DFT results

[DFT-r2SCAN] Sr2Au3Ga4Al (P-4m2): volume = 21.1 Å³ per atom
[r2SCAN with HSE06 band edges] chalcopyrite copper indium diselenide (#122), point defect Cu_In, growth conditions giving the lowest defect formation energy: formation energy with Fermi level at valence band top (charge -2) = 1.67 eV
[r2SCAN+rVV10] LaGaSe2 (lanthanum gallium selenide) (#5): mean Bader charge (La) = 1.75 e, mean Bader charge (Ga) = 0.43 e, mean Bader charge (Se) = -1.09 e
[DFT-r2SCAN] Nb-W-Mo compound Nb3WMo6 (#11), (31-1) surface: surface energy = 2.94 J/m²
[r2SCAN+U] ScCr2VO6 (R3): energy above hull = 32 meV/atom, density = 4.78 g/cm³
[r2SCAN+rVV10] CmOBr (#129): mean Bader basin volume (Cm) = 18.1 Å³, mean Bader basin volume (O) = 11.8 Å³, mean Bader basin volume (Br) = 31.3 Å³
[r2SCAN+rVV10 with HSE06 band edges] film of cubic Ir(111) on trigonal SrMg2Bi2(0001) (remark: this method failed a lab check: a barrier's change between two metals on one substrate): electron barrier = 0.14 eV
[DFT-r2SCAN] La-Rh-Pd-Au compound La2RhPdAu (#11): states at the Fermi level per eV per atom of its element (La 5d) = 0.89, states at the Fermi level per eV per atom of its element (La 4f) = 0.085, states at the Fermi level per eV per atom of its element (Rh 4d) = 0.34, states at the Fermi level per eV per atom of its element (Pd 4d) = 0.19, states at the Fermi level per eV per atom of its element (Au 5d) = 0.061
[DFT-HSE06] AlC4N2H4Br3 (C2/c): electronic permittivity = 3.05, refractive index = 1.75, birefringence = 0.100, reflectance below the gap = 0.074, electronic polarisability = 20.4 Å³ per formula unit
[PET-OMat-S (machine-learned potential)] Zn-Pt-Ga compound Zn3Pt2Ga4 (#12) (remark: without LO-TO splitting): highest zone-center phonon = 218 cm⁻¹
[HISS+SOC] WH (P63/mmc), -4.5% biaxial strain in the (0001) plane, other dimensions held: lowest optical phonon at the zone centre (negative if imaginary) = 172.7 cm⁻¹
[DFT-r2SCAN] Pt5InSi (platinum indium silicide) (#123): formation energy = -0.60 eV per atom
[r2SCAN+rVV10] CsGe2Te4Tl (#14), (110) surface: surface energy = 0.19 J/m²
[DFT-r2SCAN] LiAlGe (F-43m): electron effective mass = 0.26 electron masses
[r2SCAN and r2SCAN+rVV10] Ba2Sr2Bi2O (I4/mmm): static dielectric constant = 26.7
[DFT-r2SCAN] Hf5Sn4 (P63/mcm): shear modulus = 69.1 GPa, Young's modulus = 174 GPa, Poisson ratio = 0.26, density = 11.7 g/cm³, hydrostatic bulk modulus = 119 GPa, universal anisotropy index = 0.09
[MACE-MPA-0 (machine-learned potential)] Cd7S5SeTe (#160) (remark: without LO-TO splitting): highest zone-center phonon = 243 cm⁻¹
[rev-vdW-DF2] gallium(II) sulfide (#63): volume = 21.8 Å³ per atom; vs experimental value: GaS (P63/mmc): volume = 21.57 Å³/atom (diffraction)
[DFT-HSE06] CaZn2GaSi (calcium zinc gallium silicide) (#107), constrained to the SrZn2GaSi lattice: density of states within about 0.2 eV of the Fermi level = 0.191 states/eV per atom
[r2SCAN+rVV10 shifted to the HSE06 gap] NaLiCa2Cl6 (sodium lithium calcium chloride) (#146): refractive index at long wavelengths = 1.66, electronic permittivity = 2.76, refractive index at 589 nm = 1.68, birefringence at long wavelengths = 0.005, birefringence at 589 nm = 0.006, Abbe number = 47
[DFT-r2SCAN] LaScW2C3 (Cm): interband ε2 (0.5 eV) = 61, interband ε2 (0.75 eV) = 42, interband ε2 (1 eV) = 38, interband ε2 (1.25 eV) = 30, interband ε2 (1.5 eV) = 21, interband ε2 (2 eV) = 13
[vdW-DF3-opt1] antifluorite dimagnesium carbide, under biaxial strain of +3% in the (001) plane: lowest optical phonon at the zone centre (negative if imaginary) = 335.7 cm⁻¹
[DFT-r2SCAN] AsPd4Sb2Tl (#44): states at the Fermi level = 0.39 per eV per atom
[DFT-r2SCAN] Y2PdO4 (yttrium palladium oxide) (#61), T = 600 K: lattice thermal conductivity within one 100 nm grain (a) = 4.1 W/(m K), lattice thermal conductivity within one 100 nm grain (b) = 4.8 W/(m K), lattice thermal conductivity within one 100 nm grain (c) = 2.1 W/(m K)
[DFT-r2SCAN] praseodymium stannate pyrochlore, T = 600 K: frequency below which heat is carried in 100 nm grains (50%) = 64 cm-1, frequency below which heat is carried in 100 nm grains (90%) = 236 cm-1
[DFT-r2SCAN] Hf-Zr-V compound Hf2ZrV9 (#166): nearest neighbours (V–V) = 2.45 Å, nearest neighbours (Hf–V) = 2.94 Å, nearest neighbours (Zr–V) = 3.08 Å
[r2SCAN with HSE06 band edges] valentinite (antimony trioxide), point defect H_i: transition level above valence band (+1/-1) = 2.23 eV, transition level below conduction band (+1/-1) = 0.97 eV
[MACE-MPA-0 (machine-learned potential)] La-Co-Ir compound LaCoIr (#74), under an applied pressure of 20 GPa: lowest optical phonon at the zone centre (negative if imaginary) = 87.57 cm⁻¹
[DFT-r2SCAN] BrMoS (#216): quadrupole coupling size (S) = 6.93 MHz, highest NQR line (S) = 3.47 MHz, field gradient Vzz (Br) = -17.1 ×10²¹ V/m², field gradient's asymmetry (Br) = 0.00, quadrupole coupling size (Br) = 128 MHz, highest NQR line (Br) = 64.0 MHz
[r2SCAN+rVV10] amorphous HZO (Zr:Hf = 54:46) (remark: a learned potential made the glass; this method failed its lab check; its conductivities tend to be low): Allen-Feldman thermal conductivity (600 K) = 1.03 W/(m K)
[r2SCAN+rVV10] Au2GeTe2 (P21/c): bulk over shear modulus = 4.12, longitudinal sound speed = 2.15 km/s, transverse sound speed = 0.92 km/s, mean sound speed = 1.04 km/s, Debye temperature = 101 K, minimum lattice thermal conductivity = 0.24 W/(m K)
[DFT-r2SCAN] magnesium hydrogen selenite (#14), T = 300 K: frequency below which heat is carried in 100 nm grains (50%) = 62 cm-1, frequency below which heat is carried in 100 nm grains (90%) = 233 cm-1